Calculations on hexagonal AlTaTiN in P-6m2 with GGA-PBEsol yield a lowest zone-center optical phonon frequency (negative if imaginary) of 71.61 1/cm.
With r²SCAN, we obtain for monoclinic Mn2CrV6 in C2/m a mean Bader basin volume V_Bader of V of 12.1 Å3, a mean Bader basin volume V_Bader of Cr of 13.3 Å3 and a mean Bader basin volume V_Bader of Mn of 14.7 Å3.
With HSE06, we obtain for orthorhombic SrPbO3 in Pnma a computed minimum direct band gap of 1.38 eV and a computed fundamental gap including spin–orbit effects of 1.36 eV. As measured, it has a band gap of 1.76 eV (optical).
With r²SCAN, we obtain for Mn2RhN in R-3m a σ_abs/V for a small spherical nanoparticle in water at λ = 400–700 nm of 16 μm²/μm³ and a σ_abs/V for a small spherical nanoparticle in water at λ = 700–1350 nm of 4.5 μm²/μm³.
With r²SCAN with the coupling to phonons, we obtain for tetragonal In2NbTi2Ca in P4/mmm (spin-orbit: if heavy) a Sommerfeld constant from r2SCAN with any spin-orbit coupling correction included of 16.66 mJ/(mol K²).
Calculations on triclinic Hf3Gd4O12 in P-1 with r²SCAN shifted to the HSE06 gap yield a principal refractive index at 589 nm (51° from b) of 2.02, a refractive index for 589 nm light polarised at an angle of 36° to the a-axis of 2.05 and a principal refractive index at 589 nm (42° from b) of 2.05.
With r²SCAN and HSE06, we obtain for orthorhombic Y7GdO12 in I212121 a band center of the strongest IR absorption of 358 1/cm, an IR intensity of the most intense mode of 2101 km/mol, a combined IR intensity of all vibrational modes of 16782 km/mol and a highest polar LO phonon frequency of 628 1/cm.
Calculations on orthorhombic Sn2Sr5P6 in Pbam with r²SCAN+rVV10 yield a 11 component of the elastic stiffness tensor in Voigt notation of 88.5 GPa, a 12 component of the elastic stiffness tensor in Voigt notation of 37.0 GPa, a 13 component of the elastic stiffness tensor in Voigt notation of 21.9 GPa, a 22 component of the elastic stiffness tensor in Voigt notation of 84.8 GPa, a 23 component of the elastic stiffness tensor in Voigt notation of 27.4 GPa and a 33 component of the elastic stiffness tensor in Voigt notation of 105 GPa.
With HISS, we obtain for monoclinic Al4Cu2Co in C2/m (+1% biaxial strain in the (001) plane) a computed band gap E_g of 0.00 eV.
Calculations on Cu2Se3 in Pmn21 with r²SCAN+rVV10 yield a magnetic moment of 0.00 μB per atom.
With r²SCAN, we obtain for monoclinic PuUNa2S4 in P2/m a computed fundamental gap including spin–orbit effects of 0.00 eV.
With r²SCAN, we obtain for cubic Al16Os7Sc6 in Fm-3m a Sc 3d orbital occupancy per atom of 1.9, a scandium 3d band centre (filled states only, Fermi level at zero) of -1.85 eV, an Os 5d orbital occupancy per atom of 7.4, an osmium 5d band centre (filled states only, Fermi level at zero) of -2.51 eV, an Al 3p orbital occupancy per atom of 2.2 and an aluminum 3p band centre (filled states only, Fermi level at zero) of -3.64 eV.